When PbSe (Fm-3m) is measured, the linear thermal expansion coefficient is 19.4 10⁻⁶/K (cubic, 300 K), the Grüneisen parameter is 2 (powder, 298 K, thermodynamic), the volume is 28.45 Å³/atom (120 K, diffraction) and the density is 8.15 g/cm³ (300 K). B1 PbSe was studied in r2SCAN+rVV10, where its mean linear CTE at 300 K equals 20.0 ppm/°C, its mode-averaged Grüneisen parameter ⟨γ⟩ at T = 300 K equals 2.33, its rate of pressure rise with temperature at constant volume at 300 K equals 3.3 MPa/K, its zero-point lattice expansion ΔV/V equals 0.35 % of volume, its V(300 K) equals 29.49 Å³ per atom and its ρ(300 K) equals 8.06 g/cc.
Within r²SCAN, infinite-layer CaCuO2 is found to have a mean linear CTE at 300 K of 13.6 ppm/°C, a mean linear CTE at 300 K (full QHA) of 14.8 ppm/°C, a mode-averaged Grüneisen parameter ⟨γ⟩ at T = 300 K of 1.69, a rate of pressure rise with temperature at constant volume at 300 K of 5.0 MPa/K, a zero-point lattice expansion ΔV/V of 0.94 % of volume and a V(300 K) of 11.83 Å³ per atom.
Within r²SCAN, ZnSe2O5 (Pbcn) is found to have a mean linear CTE at 300 K of 10.5 ppm/°C, a mean linear CTE at 300 K (full QHA) of 11.0 ppm/°C, a mode-averaged Grüneisen parameter ⟨γ⟩ at T = 300 K of 0.89, a rate of pressure rise with temperature at constant volume at 300 K of 2.1 MPa/K, a zero-point lattice expansion ΔV/V of 0.76 % of volume and a V(300 K) of 13.61 Å³ per atom.
Within r2SCAN+rVV10, wurtzite MgTe (P63mc) is found to have a mean linear CTE at 300 K of 4.9 ppm/°C, a mean coefficient of linear thermal expansion from 300 to 1000 K of 5.6 ppm/°C, a mean linear CTE at 300 K (full QHA) of 5.1 ppm/°C, a mode-averaged Grüneisen parameter ⟨γ⟩ at T = 300 K of 0.49, a rate of pressure rise with temperature at constant volume at 300 K of 0.56 MPa/K and a zero-point lattice expansion ΔV/V of 0.43 % of volume.
orthorhombic BaCr2O4 (Pmmn) was studied in r2SCAN+U, where its mean linear CTE at 300 K equals 6.6 ppm/°C, its mean coefficient of linear thermal expansion from 300 to 1000 K equals 7.9 ppm/°C, its mean linear CTE at 300 K (full QHA) equals 6.7 ppm/°C, its mode-averaged Grüneisen parameter ⟨γ⟩ at T = 300 K equals 1.06, its rate of pressure rise with temperature at constant volume at 300 K equals 2.5 MPa/K and its zero-point lattice expansion ΔV/V equals 0.67 % of volume.
As measured, Mo3Al (Pm-3n) has a linear thermal expansion coefficient of 8 10⁻⁶/K (approximate). A15 Mo3Al was studied in r²SCAN, where its mean linear CTE at 300 K equals 6.0 ppm/°C, its mean coefficient of linear thermal expansion from 300 to 1000 K equals 6.6 ppm/°C, its mean linear CTE at 300 K (full QHA) equals 6.2 ppm/°C, its electronic part of the thermal expansion equals 0.1 ppm/°C, its mode-averaged Grüneisen parameter ⟨γ⟩ at T = 300 K equals 1.69 and its rate of pressure rise with temperature at constant volume at 300 K equals 4.2 MPa/K.
When SrV4O9 (P4/n) is measured, the volume is 13.19 Å³/atom (diffraction). Within r2SCAN+U, SrV4O9 (P4/n) is found to have a mean linear CTE at 300 K of 12.8 ppm/°C, a mean linear CTE at 300 K (full QHA) of 12.8 ppm/°C, a mode-averaged Grüneisen parameter ⟨γ⟩ at T = 300 K of 0.59, a rate of pressure rise with temperature at constant volume at 300 K of 1.3 MPa/K, a zero-point lattice expansion ΔV/V of 0.77 % of volume and a V(300 K) of 13.48 Å³ per atom.
Experimentally, CoSb3 (Im-3) has a linear thermal expansion coefficient of 9.9 10⁻⁶/K (skutterudite, 300 to 800 K, synchrotron powder XRD) and a Grüneisen parameter of 1.3 (powder, 300 K, 3αBVm/CV from X-ray expansion). Within r²SCAN, CoSb3 (Im-3) is found to have a mean linear CTE at 300 K of 8.5 ppm/°C, a mean coefficient of linear thermal expansion from 300 to 1000 K of 8.9 ppm/°C, a mean linear CTE at 300 K (full QHA) of 8.9 ppm/°C, a mode-averaged Grüneisen parameter ⟨γ⟩ at T = 300 K of 1.38, a rate of pressure rise with temperature at constant volume at 300 K of 2.3 MPa/K and a zero-point lattice expansion ΔV/V of 0.35 % of volume.